Phosphorus (P) has an electron affinity of 0.75 eV.

What is the electron affinity of sulfur (S)? It is 2.08 eV.

The electron affinity of chlorine (Cl) is 3.61 eV.

The electron affinity of argon (Ar) is not positive, as its atom forms no stable anion.

The electron affinity of potassium (K) is 0.50 eV.

The electron affinity of calcium (Ca) is 0.025 eV.